1. alpha-quartz SiO₂ (No. 154), Zn_Si, in the growth limit that most favours this defect: r2SCAN with HSE06 band edges (remark: further charges may be stable) defect formation energy at mid-gap 2.76 eV
2. Na₆WP₄ (No. 186), electron transport: r2SCAN with spin–orbit coupling (remark: The undoped crystal's own electrons and holes change the coefficient by 10 μV/K or more up to 10¹⁸ per cm³ at 900 K, and the second set's often at heavier doping and lower temperature too. Those values hang on the gap, and on giving electrons and holes the same relaxation time. r2SCAN usually makes a gap too narrow. HSE06 gives these bands a gap of 1.80 eV) Seebeck coefficient S at T = 300 K and doping concentration 1e+18 cm⁻³ -639 uV/K, Seebeck coefficient S at T = 300 K and doping concentration 1e+19 cm⁻³ -442 uV/K, Seebeck coefficient S at T = 300 K and doping concentration 1e+20 cm⁻³ -248 uV/K, Seebeck coefficient S at T = 300 K and doping concentration 1e+21 cm⁻³ -85 uV/K
3. face-centered cubic Pt(110)/cubic Sc₂O₃(110) stack: r2SCAN+rVV10 shortest interfacial contact distance 2.10 Å, dipole potential step across the interface 2.01 eV
4. LiY₃Si₂O₈F₂ (No. 15), mobile holes (h⁺): HSE06 with spin–orbit coupling (remark: The holes are so heavy that they may hop rather than move in bands, which the calculation assumes) largest ratio of power factor to scattering time at 300 K 8.4 ×10¹⁰ W/(m K² s)
5. Cu₃MgScSe₄ (No. 215): DFT (r2SCAN) Cu-projected mean phonon frequency 103 cm-1, Mg-projected mean phonon frequency 243 cm-1, Sc-projected mean phonon frequency 268 cm-1, Se-projected mean phonon frequency 146 cm-1
6. YRh2 (Fd-3m): r2SCAN+D4 mean atomic volume 17 Å³/atom [lab value: volume 17.49 Å³/atom (diffraction)]
7. rhombohedral Bi₂Te₂S(0001) with a monoclinic BiVO₄(010) overlayer: r2SCAN+rVV10 with HSE06 band edges valence band offset E_v(BiVO₄) − E_v(Bi₂Te₂S) -2.26 eV
8. Sr(SCN)₂ (No. 15), Hᵢ, in the growth limit that most favours this defect: r2SCAN with HSE06 band edges defect formation energy at mid-gap 2.04 eV